Computed values

Crystal	Symmetry	System	Functional	Average volume per atom [Å^3/atom]	experiment
monoclinic Zn2SnMgO4	P2/m	-	MACE-MPA-0 (machine-learned potential)	12.1	-
tetragonal In2PdRh	P4/mmm	input structure: variant 1 in space group P4/mmm	PET-OMat-S (machine-learned potential)	17.5	-
Al2B12H12	Fm-3	-	r2SCAN	11.0	-
rhombohedral SnPo	R3m	-	r2SCAN+rVV10	34.3	-
rhombohedral silver tantalate	R-3	-	r2SCAN	13.6	AgTaO3 (R3c): volume = 12.10 Å³/atom (diffraction)
Y2Pd2Cu3	C2/m	-	r2SCAN	17.5	-
Ba3Mg2As4	C2/m	-	PET-OMat-S (machine-learned potential)	30.4	-
hexagonal InCuSc	P63/mmc	-	r2SCAN	18.7	-
monoclinic potassium 5-azidotetrazolate	P21/c	-	r2SCAN	14.7	volume = 14.36 Å³/atom (100 K, diffraction)
Be2TeS	P2/m	-	HSE06+D3	19.6	-
monoclinic TaCoTe2	P21/c	-	r2SCAN+rVV10	22.8	volume = 22.21 Å³/atom (298 K, diffraction)
hexagonal Ga2Gd	P6/mmm	-	r2SCAN	21.3	volume = 21.30 Å³/atom (diffraction)
monoclinic Pd4NbTa	C2/m	-	r2SCAN	15.6	-
cubic GaInZr6	Pm-3	-	r2SCAN	21.7	-
orthorhombic Sn4In	Cmmm	-	r2SCAN	27.4	-
hexagonal AlCu3La2	P63/mmc	-	r2SCAN	19.4	-
monoclinic ZnCu3Ni12V4	P21/m	-	r2SCAN	11.1	-
trigonal MnCuNaSe2	P3m1	-	r2SCAN+rVV10	20.3	-
tetragonal CuAgTa	P4/nmm	-	optB88-vdW	16.1	-
monoclinic Ta2La2C3	C2/m	-	r2SCAN	17.6	-
hexagonal Al4SiC4	-	[1-100] axis strained uniaxially by +1%	AM05	11.3	unstrained Al4SiC4 (P63mc): volume = 11.20 Å³/atom (298 K, diffraction)
monoclinic Pd4Mg2Ca3	C2/m	-	r2SCAN	22.1	-
hexagonal NiTlCl3	P63/mmc	-	r2SCAN+U	24.2	-
RbKPd4	F-43m	-	r2SCAN	20.6	-
rhombohedral Pt2PdMg4	R-3m	-	r2SCAN	17.5	-
tetragonal RhZrHf2	P4/mmm	-	rVV10	20.3	-
monoclinic BiAsTe2S	P2/m	-	PET-MAD-S 1.6+D3(BJ) (machine-learned potential)	29.1	-
hexagonal tin ditelluride	P63mc	-	r2SCAN+D3(BJ)	31.7	-
rhombohedral Sn2InCa4	R-3m	-	r2SCAN	31.3	-
rhombohedral Pu3BiK4S8	R-3m	-	r2SCAN+rVV10	26.8	-
monoclinic Al2GaTe3	C2/m	-	r2SCAN+rVV10	31.2	-
triclinic VNb3O10	P1	+0.8% biaxial strain parallel to (001)	PET-OMAD-S (machine-learned potential)	11.7	-